First-principles data

According to r2SCAN with HSE06 band edges, F on O's site in Y2MoO3(SeO3)3 (P-1) (site 2i at 0.08 0.6 0.38, in the growth that favours it most) has a formation energy with Fermi level at valence band top (charge +1) of -1.57 eV, a formation energy with Fermi level at valence band top (charge 0) of 1.44 eV and a formation energy with Fermi level at valence band top (charge -1) of 4.81 eV. At the r2SCAN+rVV10 shifted to the HSE06 gap level, Rb2NpBr4F2 (C2/m) shows an onset of direct absorption at 1 per μm of 4.03 eV, a calculated onset above band gap of 0.84 eV, an onset of direct absorption at 10 per μm of 5.62 eV, a direct absorption at 589 nm of 0.00 per μm and an efficiency of an ideal solar cell 0.5 μm thick by direct absorption of 0.2 %. In experiments on unstrained Ag2ZnSiO4 (Pc), the volume is 12.98 Å³/atom (diffraction). According to HSE, Ag2ZnSiO4 (Pc) (+0.5% [001] uniaxial strain) has a volume of 13.2 Å³ per atom. According to HSE, LiGdSi2N4 (I-4) has a volume of 11.1 Å³ per atom.